LiLaP4O12 (lithium lanthanum tetraphosphate) (C2/c, No. 15), conduction electrons / r2SCAN + spin-orbit coupling (remark: The electrons are so heavy that they may hop rather than move in bands, which the calculation assumes) / peak relaxation-time-normalized power factor at 300 K 0.21 ×10¹⁰ W/(m K² s) / peak relaxation-time-normalized power factor at 600 K 0.13 ×10¹⁰ W/(m K² s) / peak relaxation-time-normalized power factor at 900 K 0.096 ×10¹⁰ W/(m K² s)
K2LaYTe4 (P2/m) / r2SCAN+rVV10 / density-of-states mass of conduction electrons 0.90 m₀ / conduction band effective density of states Nc at 300 K 2.1e+19 per cm³ / energy separation to the next conduction band 0.05 eV / effective hole mass 0.66 m₀ / hole density-of-states effective mass 1.0 m₀ / effective density of states in the valence band at 300 K 2.6e+19 per cm³
Mg-Zn-Al compound MgZn2Al2 (I4/mmm, No. 139) / optB86b-vdW (remark: doubtful: it includes the strain energy of another functional's geometry) / E_f -0.03 eV per atom
Ba-Ca-Rh compound Ba2CaRh (Immm, No. 71) / PBEsol+DMFT at 600 K with a fixed double counting, paramagnetic / DMFT-calculated electronic gap of the paramagnet 0.0 eV / DMFT mass enhancement 1.00 / Sommerfeld parameter γ per f.u. in dynamical mean-field theory (DMFT) 8.2 mJ/(mol K²) / maximum DMFT instantaneous local moment √⟨m_z²⟩ 0.82 μ_B / largest PM-state long-lived site magnetic moment along one axis calculated with DMFT 0.02 μ_B
NbCrN (P4/nmm), -2% uniaxial strain along [001] / MACE-MPA-0 (machine-learned potential) / lowest zone-center optical phonon frequency (negative if imaginary) 115.7 1/cm
amorphous Sb25Ge10Se55S10 / r2SCAN+rVV10 (remark: a learned potential made the glass; this method failed its lab check; its conductivities tend to be low) / Allen-Feldman thermal conductivity at 600 K 0.155 W/m·K
potassium silver molybdenum bromide (KAgMoBr6) (C2/c, No. 15) / r2SCAN+U+rVV10 shifted to the HSE06 gap / calculated absorption edge offset above Eg 0.11 eV / energy at which direct absorption first reaches 10 per micrometre 1.24 eV / coefficient of direct absorption for 589 nm light 10 per μm / maximum theoretical PV efficiency for a 0.5-micrometer-thick absorber (direct absorption only) 18.3 %
barylite-2O BaBe2Si2O7 / DFT-r2SCAN / incompressibility 93 GPa
strontium ruthenium iridium silicide (SrRuIrSi2) (I-4m2, No. 119), (100) facet, 6.2-Å-thick slab / DFT-r2SCAN / ⟨dNN⟩ 2.529 angstrom / slab thickness between the outermost nuclei 4.685 angstrom / shortest interatomic distance 2.322 angstrom
tetragonal WSi2(110) contact to cubic K2PdCl6(111) / r2SCAN+rVV10 with HSE06 band edges (remark: this method failed a lab check: a barrier's change between two metals on one substrate) / n-type Schottky barrier 0.54 eV / p-type Schottky barrier 1.60 eV
Hf3Ti2Se9Te (P3m1, No. 156) / r2SCAN+D3(BJ) / lattice parameter along the a axis 3.693 angstrom / cell length c 30.98 angstrom / mass per unit volume 6.669 g cm⁻³ / ⟨dNN⟩ 2.631 angstrom / minimum first-shell distance around Te 2.793 angstrom / d_max from Te to its first coordination shell 2.793 angstrom
Cu(001) on top of La2SiO5(−101) / r2SCAN+rVV10 / interface distance d_int 1.83 angstrom
Y-Fe-In-Al compound Y3FeIn2Al3 (P-62m, No. 189) / DFT-r2SCAN / volume per atom 21.8 Å^3/atom
α-niobium oxyphosphate / DFT-r2SCAN / occupation n_4d per Nb atom 2.6 / occupied Nb 4d band centre relative to the VBM -3.70 eV / occupation n_3p per P atom 1.0 / occupied P 3p band centre relative to the VBM -5.40 eV / occupation n_2p per O atom 4.9 / occupied O 2p band centre relative to the VBM -2.74 eV
ordered Mg0.5Hg0.5O (R-3m, No. 166) / HSEsol / calculated smallest direct band-gap energy Eg,dir 3.64 eV / calculated Eg^SOC 3.02 eV / mass per unit volume 8.20 g cm⁻³ / decomposition energy ΔEd (compound minus competing phases) 10 meV atom⁻¹
cobalt platinum sulfide (Co2PtS4) (Fd-3m, No. 227) / DFT-r2SCAN / ω_max 439 1/cm / first moment of the normalized phonon density of states 252 1/cm / first-moment Debye temperature 484 K / largest gap in the phonon spectrum 10 1/cm / ZPVE 46.9 meV atom⁻¹ / cV(298 K) 0.345 kJ/(kg K)
Sc-Mn compound ScMn2 (Cmcm, No. 63), (110) facet, top layer Sc2Mn, then 2 Mn / DFT-r2SCAN / μ_loc (topmost Mn atoms) 4.02 μ_B
CaFeGe2O6 (P21/c, No. 14) / DFT-HSE06 / calculated Eg 2.30 eV
C2H7N11 (P-1, No. 2) / r2SCAN+rVV10 / volume per atom 9.5 Å^3/atom [experimental value: volume 10.09 Å³/atom (200 K, diffraction)]
lead manganese chromium oxide (PbMnCr2O8) (C2/m, No. 12) / r2SCAN+U / calculated smallest direct band-gap energy Eg,dir 1.39 eV / calculated Eg^SOC 1.36 eV
lanthanum plutonium nitride (LaPu2N4) (Cmc21, No. 36) / DFT-r2SCAN / energy above hull (E_hull) 0.0 meV atom⁻¹ / cohesive energy 5.65 eV per atom / mass per unit volume 10.53 g cm⁻³ / E_form (SOC) -1.489 eV per atom
2H-tungsten diselenide (P63/mmc, No. 194), P_Se-V_W associate / DFT-HSE06 (remark: P_Se–v_W can rearrange into a lower defect) / complex binding energy (positive means attraction) for (P_Se-V_W)^- formed from P_Se^- + V_W^0 0.61 eV / complex binding energy (positive means attraction) for (P_Se-V_W)^2- formed from P_Se^- + V_W^- 0.08 eV
Li2MgHfNb2W3O18 (P3) / DFT-r2SCAN / volume per atom 11.9 Å^3/atom
PdIn2F5 (P4/mmm), +1% biaxial strain in the (001) plane / PBEsol+DMFT / largest long-lived d-shell local moment in the paramagnetic state 1.658 μ_B / largest instantaneous d-shell magnetic moment 1.739 μ_B
zinc-blende hafnium nitride / DFT-r2SCAN / average DOS within approximately ±0.2 eV of the Fermi level 0.298 states/eV per atom / isotropic shear modulus μ (Hill approximation) 92.68 GPa / VRH-averaged elastic modulus E 241.4 GPa / E − E(P63/mmc) 230.5 meV atom⁻¹ / polycrystalline Poisson's ratio ν (Hill average) 0.302 / polycrystalline longitudinal sound velocity 5.475 km s⁻¹ [experimental value: HfN (cubic, Fm-3m): shear modulus 202 GPa, Poisson's ratio 0.25; HfN (rock salt, Fm-3m): Young's modulus 411 GPa]
C6H8Ag2N4O6S (P-1), (11-1) surface, ending in H (out of AgCHO) over HO (out of HO2), half a plane of H, CNO, half a plane of H, O (out of HO2), AgH, CH2N2SO, C, AgCO (out of AgCHO) and H / r2SCAN+rVV10 / calculated surface electronic gap 1.45 eV
Al7P2AsSb4 (R3m, No. 160) / DFT-r2SCAN / E_f -0.37 eV per atom
15R-silicon carbide / HLE17 / calculated widest band gap in the vicinity of the Fermi level 2.830 eV / calculated energy of the lowest unoccupied state relative to the highest occupied state 2.830 eV [experimental value: band gap 2.9 eV (15R, indirect)]
Cu(AsF6)F (Imma, No. 74) / DFT-r2SCAN / modulus of rigidity (G) 12.0 GPa / E-modulus 29.7 GPa / Poisson's ratio (μ) 0.24 / mass per unit volume 3.58 g cm⁻³ / bulk modulus B 10.0 GPa / universal elastic anisotropy index 5.6
Mo(110) on top of ZrSiO4(101) / r2SCAN+rVV10 / interface distance d_int 2.15 angstrom
CH2ClI (Pna21, No. 33) / r2SCAN+rVV10 / calculated Eg 3.83 eV
SrNbNO2 (P4/mmm, No. 123) / DFT-PBEsol / E_f -2.34 eV per atom